First-principles data

| Crystal | Space group | Case | Theory | Remark | Result | expt. |
|---|---|---|---|---|---|---|
| Mg4ZnSe5 | R3m, #160 | - | DFT (PBEsol) | - | softest optical mode frequency at q = 0 (negative if unstable) 30.85 cm⁻¹; mean high-frequency relative permittivity 5.250; long-wavelength index of refraction (isotropic average) 2.291 | - |
| V4P3 | Cmcm, #63 | - | DFT (r2SCAN) | - | d ln M/d ln V 8.78; bulk modulus 160 GPa | - |
| ε-VO(PO4) | Cc, #9 | - | DFT (r2SCAN) | - | second-order elastic constant C11 229 GPa; second-order elastic constant C12 60.6 GPa; second-order elastic constant C13 58.7 GPa; second-order elastic constant C22 79.9 GPa; second-order elastic constant C23 10.1 GPa; second-order elastic constant C33 94.3 GPa | - |
| FrNiInF6 | Imma, #74 | - | r2SCAN+U | - | formation energy relative to the convex hull 0.0 meV atom⁻¹; ρ 5.50 g/cm³; heat of formation with spin-orbit effects included -2.735 eV/atom | - |
| La2Co4Ge3P | P4mm, #99 | - | DFT (r2SCAN) | metallic, and in good metals electrons carry most of the heat | bulk-to-shear modulus ratio 1.71; speed of longitudinal sound waves 5.09 km/s; transverse acoustic velocity 2.92 km/s; average sound velocity 3.24 km/s; ΘD 377 K; minimum lattice thermal conductivity 0.93 W m-1 K-1 | - |
| C9H10N2OS | P21 | - | r2SCAN+rVV10 | - | nitrogen 2p occupation number per atom 3.6; N 2p-band center vs. VBM (occupied states) -3.63 eV; sulfur 3p occupation number per atom 1.9; S 3p-band center vs. VBM (occupied states) -7.40 eV | - |
| BaNbRuAs2 | I-4m2, #119 | - | DFT (r2SCAN) | - | imaginary part of the interband dielectric function at 3 eV 11; imaginary part of the interband dielectric function at 5 eV 8.5 | - |
| Ba2LaSe3 | P-3m1, #164 | - | r2SCAN+rVV10 | - | normalized first moment of the occupied Se 4p projected density of states about EF -3.76 eV | - |
| MgCdIn4O8 | C2/m, #12 | Pb-on-In substitution (6-fold site), site fraction 1/8 | DFT (r2SCAN) | - | a 11.08 Å; b-axis lattice constant 6.497 Å; lattice constant c 6.405 Å; average of the 6 shortest interatomic distances from the doping site 2.261 Å; volumetric strain based on volume per atom 2.149 % | - |
| NiSn(PO4)2 | P21/m | - | r2SCAN+U and HSE06 | - | ε∞ 2.99; phonon contribution to the static permittivity 3.81; refractive index (RI) 1.73; optical anisotropy Δn 0.033; reflectance R (hν < Eg) 0.071; electronic contribution to the polarizability 13.2 Å³ per formula unit | - |
| FrAs4O6Cl | P6/mmm, #191 | - | r2SCAN+rVV10 | without LO-TO splitting | highest Γ-point phonon frequency 809 cm⁻¹ | - |
| Ti3S5Se | Cm, #8 | - | rev-vdW-DF2 | - | theoretical E_gap 0.0 eV | - |
| ErOsB2 | Pnma, #62 | - | DFT (r2SCAN) | - | real part of the dielectric function at 633 nm 9.2; imaginary permittivity ε″ at 633 nm 20 | - |
| Ba5V5O14 | C2, #5 | - | r2SCAN+U | - | volume 14 Å^3/atom | - |
| CeOsP2 | R-3m | - | hybrid DFT (HSE06) | - | theoretical smallest direct band-gap energy Eg,dir 1.01 eV; theoretical band gap with SOC 0.35 eV; theoretical smallest direct gap including spin–orbit coupling (SOC) 0.90 eV | - |
| VNi7 | P-6m2, #187 | - | DFT (PBEsol) | - | a 4.938 Å; lattice constant c 3.997 Å; ρ 9.085 g/cm³; mean NN distance 2.452 Å | - |
| Rh3ZnIn2 | P4/mmm | - | DFT (r2SCAN) | - | imaginary part of the interband dielectric function at 3 eV 11; imaginary part of the interband dielectric function at 5 eV 6.4 | - |
| RbZnNiCl6 | C2, #5 | - | hybrid DFT (HSE06) | - | size of the largest magnetic moment inside any nickel atomic sphere 1.08 Bohr magnetons | - |
| AlGe | Cm, #8 | - | DFT (r2SCAN) | - | color coordinate L* 75; a* coordinate in CIELAB color space 2; b* value -6; C* value in CIELAB color space 6 | - |
| Mn5Ir2Ga | P-4m2, #115 | - | r2SCAN with spin-orbit coupling, self-consistent | - | K (self-consistent r2SCAN+SOC) 8.60 MJ/m³; self-consistent r2SCAN magnetic anisotropy energy per magnetic atom 1.203 meV | - |
| MnInAlS4 | I-4 | - | DFT (r2SCAN) | - | shear modulus 20.5 GPa; Young modulus 52.3 GPa; Poisson's ratio 0.28; ρ 3.32 g/cm³; bulk modulus 39.1 GPa; universal anisotropic index 1.1 | - |
| BN | P63mc, #186 | temperature: 300, grain: 20 | Boltzmann equation in PET-MAD, on a structure that the potential relaxed and DFT didn't | - | proportion of lattice thermal conductivity due to interband phonon tunnelling at 300 K (Boltzmann transport, machine-learned interatomic potential) 0.30 %; relative weight of the four-phonon channel in the scattering of phonons that carry heat, from MLIP-based Boltzmann transport at 300 K 4.1 %; phonon mean free path at 50% cumulative lattice thermal conductivity at 300 K (BTE, machine-learning potential) 250.1 nm; MLIP lattice thermal conductivity in the a direction at 300 K from the phonon BTE 46.53 W m-1 K-1; κL along b at 300 K (BTE, MLIP) 46.53 W m-1 K-1; lattice thermal conductivity along [001] at 300 K obtained by solving the BTE with MLIP force constants 156.73 W m-1 K-1 | BN (P63/mmc): thermal conductivity 4.8 W/(m K) (along c, 295 K, time-domain thermoreflectance); BN (hexagonal, P63/mmc): thermal conductivity 400 W/(m K) (in the basal plane) |
| HgSn3SbP | P21/m, #11 | - | r2SCAN+rVV10 | metallic, and in good metals electrons carry most of the heat | bulk-to-shear modulus ratio 2.57; speed of longitudinal sound waves 2.81 km/s; transverse acoustic velocity 1.42 km/s; average sound velocity 1.59 km/s; ΘD 158 K; minimum lattice thermal conductivity 0.35 W m-1 K-1 | - |
| Li4(OH)3Cl | P21/m | electrons | HSE06 + SOC | - | thermopower at 300 K for a doping level of 1e+18 cm⁻³ -430 μV/K; thermopower at 300 K for a doping level of 1e+19 cm⁻³ -237 μV/K; thermopower at 300 K for a doping level of 1e+20 cm⁻³ -82 μV/K | - |